cadmium dihydroxide (Cd(OH)2) in P-3m1 by r2SCAN+rVV10 => magnetization M 0.0 μ_B/atom
germanium(II) fluoride (GeF2) in P2_12_12_1 by hybrid DFT (HSE06) => computed band gap Eg 5.2 eV
TlIn(BO3)2 in R-3 by hybrid DFT (HSE06) => computed band gap Eg 3.3 eV
AgAuCd2 in Fm-3m by DFT (r2SCAN) => magnetization M 0.0 μ_B/atom
NaAs in P212121, at 1 GPa by DFT (PBEsol) (remark: doubtful: the cell may not be fully relaxed) => computed minimum direct band gap 0.650 eV
LiPd4InSi in P4/mmm by DFT (PBEsol) => ρ(300 K) for 8 nm × 8 nm wire 15.5 μΩ-cm
CaCrC2 in P6_3/mmc, wavelength: 633, thickness: 10 by DFT (PBE) => lowest plasma energy ħω_p over all polarisations 0.86 eV, reflectivity at 633 nm 43 %, −ε1/ε2 at 633 nm 0.00, CIE L* 68, a* value 3, CIE b* 10
strontium–oxygen defect pair in the Al18Ga18N36 lattice by HSE06 momentum matrix elements and transition energies => radiative electron capture rate constant 2.44 10⁻¹³ cm³/s
BaSr4 in R-3m by DFT (PBEsol) => E_form 0.0 eV atom⁻¹
wurtzite indium monophosphide in P6_3mc by r2SCAN+rVV10 => magnetization M 0.0 μ_B/atom
TiNbMo2 in Fm-3m by DFT (r2SCAN) => density 8.54 g cm⁻³, crystal binding energy relative to isolated atoms 5.67 eV atom⁻¹, DOS at the Fermi level 1.13 per eV per atom
Cs2LiAsO4 in Cmc2_1 by DFT (PBE) => magnetization M 0.0 μ_B/atom
LaSF in P4/nmm, +3% biaxial strain in the (001) plane by PET-MAD-S 1.6 (machine-learned potential) => strain energy 14.41 meV per atom, mean in-plane stress (negative in compression) 3.736 GPa
Li2TaNbO4 in P-6m2 by DFT (r2SCAN) => magnetization M 0.0 μ_B/atom
Zn3P2F2 in P2 by hybrid DFT (HSE06) => computed minimum direct energy gap 1.88 eV
SrTh(PO4)2 in P-1 by DFT (r2SCAN) => density 5.62 g cm⁻³, energy relative to competing phases -54 meV per atom, crystal binding energy relative to isolated atoms 6.33 eV atom⁻¹
Ca3NSb in Pm-3m by PET-OMAD-S (machine-learned potential) => mean κ_lat (T = 300 K) 5.933 W/(m·K), directionally averaged lattice thermal conductivity at 300 K without isotope scattering 6.023 W/(m·K)
DyZrB4 in P6/mmm by DFT (r2SCAN) => volume 11 Å^3/atom
molybdenum monophosphide (MoP) in P-6m2, +1.6% uniaxial strain along [0001], other dimensions held by DFT (PBEsol) => resistivity–mean free path product in the basal plane 12.61 10⁻¹⁶ Ω m², ρλ figure of merit for c-axis transport 8.984 10⁻¹⁶ Ω m², strain energy 5.750 meV per atom, σ_uniaxial (tensile > 0) 7.908 GPa
hcp titanium, +1.6% biaxial strain in the (0001) plane, other dimensions held by WC => density of states within about 0.2 eV of the Fermi energy 1.087 states/eV per atom, mean Fermi speed 2.730 10⁵ m/s, strain energy 7.521 meV per atom, mean in-plane stress (negative in compression) 4.288 GPa
WCoIr2 in Cmcm by DFT (r2SCAN) => magnetization M 0.0 μ_B/atom
silicon(IV) oxide (SiO2) in I4/mmm, at 6 GPa by DFT (PBE) => computed minimum direct band gap 5.459 eV [expt.: SiO2 (P42/mnm) at ambient pressure: optical gap 8.75 eV (single crystal, 290 K, optical absorption threshold)]
niobium(IV) selenide (NbSe2), 2D slab by DFT (PBE) => work function 5.5 eV
CsV2F6 in Imma by r2SCAN+rVV10 => E_form -3.3 eV atom⁻¹
β-cuprous iodide in P-3m1 by r2SCAN+rVV10 => magnetization M 0.0 μ_B/atom
Y2NbRu3 in P6_3/mmc by isotropic Eliashberg theory in PBEsol => Tc (isotropic Migdal–Eliashberg) 8.5 K
CaAl2Si2-type BaMg2As2 in P-3m1 by DFT (PBEsol) => lowest Γ-point phonon frequency excluding acoustic modes (imaginary reported as negative) 91.36 cm⁻¹, mean κ_lat (T = 300 K) 5.675 W/(m·K), basal-plane (⊥ c) lattice thermal conductivity at T = 300 K 6.038 W/(m·K), c-axis κ_lat at 300 K 4.948 W/(m·K), directionally averaged lattice thermal conductivity at 300 K without isotope scattering 5.746 W/(m·K)
LiCrP2Se6 in C2 by r2SCAN+rVV10 => E_form -0.6 eV atom⁻¹
alpha-MoB2 in P6/mmm, at 20 GPa by DFT (PBE) => volume 8 Å^3/atom [expt.: MoB2 (P6/mmm) at ambient pressure: volume 8.14 Å³/atom (diffraction)]
YInP2 in P3m1 by hybrid DFT (HSE06) => computed minimum direct energy gap 1.62 eV
Sc2TiSiO7 in Cm by DFT (PBE) (remark: doubtful) => electron effective mass m* 3.29 m₀
Li2TcCl6 in P-31m by r2SCANh => E_form -1.5 eV atom⁻¹